DFT results

CsMnBr3 [P63/mmc], +1% biaxial strain in the (0001) plane | PBEsol+U (remark: not the ground state) | largest local magnetic moment (spin contribution) 4.641 μB | strain energy E_s 0.653 meV atom⁻¹ | mean biaxial stress (tension positive) 0.314 GPa; vs lab value: unstrained CsMnBr3 (P63/mmc): ordered moment = 3.3 μB (for Mn, neutron diffraction)
ilmenite-type NiTiO3 | B3LYP (remark: not the ground state) | largest local magnetic moment (spin contribution) 1.712 μB; vs lab value: ordered moment = 2.25 μB (ilmenite, for Ni)
Ti8CoPd3 [P4/mmm, no. 123], +1% biaxial strain in the (110) plane | PBEsol (remark: doubtful) | largest local magnetic moment (spin contribution) 0.550 μB
LaCr2AlO6 [R3] | PBEsol+U (remark: not the ground state) | largest local magnetic moment (spin contribution) 2.871 μB